The first ionization energy of the phosphorus atom is 10.49 eV.

Tables give the first ionization energy of sulfur as 10.36 eV.

The first ionization energy of the chlorine atom is 12.97 eV.

The first ionization energy of argon is 15.76 eV.